Calculated properties

According to DFT (r2SCAN), RhNiCa2N2 (Pmmm, #47) has a free-carrier plasma frequency of 4.95 eV, a vF,rms of 5.84 ×10⁵ m/s, a figure of merit ρ0λ of 12.3 ×10⁻¹⁶ Ω m², a minimum plasma frequency of 1.30 eV, a largest intraband plasma frequency of 6.32 eV and a resistivity × MFP along the best axis of 8.00 ×10⁻¹⁶ Ω m².

According to DFT (r2SCAN), Ni2Nb (Cmcm, #63) has a N(E) within ~0.2 eV of EF of 0.549 states/eV per atom.

According to r2SCAN+D4, CaBr2 (R-3m) has an atomic volume of 32.8 A^3/atom. As measured, CaBr2 (Pnnm) has a volume of 32.74 Å³/atom (diffraction).

According to LAK, L10 MnPd (P4/mmm) (-0.5% biaxial strain in the (001) plane) has a N(E) within ~0.4 eV of EF of 0.309 states/eV per atom and a maximum site-projected spin moment of 4.130 Bohr magnetons. Experimentally, unstrained MnPd (CuAuI type, P4/mmm) has an ordered moment of 4.4 μB (for Mn, 298 K, neutron diffraction).

According to DFT (r2SCAN), Ga3Rh2Li3 (R3m, #160) has an atomic volume of 13.4 A^3/atom.

According to DFT (r2SCAN), TiHf2Mg2 (I4/mmm, #139) (remark: metallic, and in good metals electrons carry most of the heat) has a Pugh's ductility index (B/G) of 1.55, a longitudinal sound velocity vL of 4.32 km s⁻¹, a shear sound velocity of 2.55 km s⁻¹, a mean sound velocity vm of 2.82 km s⁻¹, a Debye characteristic temperature of 303 K and a lower limit of lattice thermal conductivity of 0.68 W/(m K).

According to r2SCAN+rVV10, Y6SbAs2Te3 (C2/m, #12) has a D(EF) with spin-orbit interaction of 0.34 per eV per atom.

According to r2SCAN+rVV10, Sn3SbAs2 (P-3m1, #164) has a bulk elastic modulus of 69 GPa.

According to hybrid DFT (HSE06), C_Si in AlSiO glass (atomic ratio Al:Si:O = 25:12.5:62.5) (remark: this method missed its lab check; a learned potential made the glass; HSE06 spreads holes too much in silica; often inside a band) has a std. dev. over sites, vertical level vs. VBM, -1 → -2 of 0.16 eV.

According to HSEsol, ScBiO4 (P2/c, #13) has a calculated electronic band gap of 2.89 eV.

According to r2SCAN+U, WCrBa2O6 (I4/mmm, #139) (T = 300 K) has an a-axis lattice thermal conductivity of a single 100 nm grain of 4.2 W/(m K), a κL along b in a single 100 nm grain of 4.2 W/(m K) and a phonon thermal conductivity in the c direction inside one 100 nm grain of 2.4 W/(m K).

At the DFT (r2SCAN) level, Sn4PtPd5 (Immm, #71) shows an atomic volume of 18.5 A^3/atom.

According to r2SCAN+rVV10, the orthorhombic PdSi(111)/orthorhombic Bi2GeO5(110) interface has a shortest distance across the interface of 1.64 angstrom and an interface dipole potential of 1.86 eV.

According to DFT (r2SCAN), In3Ag2IrY3 (P-62m, #189) has a Vzz(Y) of 2.21 ×10²¹ V/m², a (Vxx − Vyy)/Vzz at the Y site of 0.34, a Vzz(Ag) of 9.37 ×10²¹ V/m², a (Vxx − Vyy)/Vzz at the Ag site of 0.00, a Vzz(In) of 2.13 ×10²¹ V/m² and a (Vxx − Vyy)/Vzz at the In site of 0.63.

At the DFT-PBEsol level, hcp holmium (P6_3/mmc, #194) (remark: 4f moments left out) shows a spin magnetic moment μS on the holmium atom of 0.00 Bohr magnetons. In the lab, it shows an ordered moment of 9.7 μB (for Ho, neutron diffraction).

According to AFQMC on cohesion (with the RPA's size correction), GeSi2O6 (C2/c, #15) has an AFQMC cohesive energy of 5.942 eV atom⁻¹ and a relative correlation contribution to the cohesive energy of 32 %.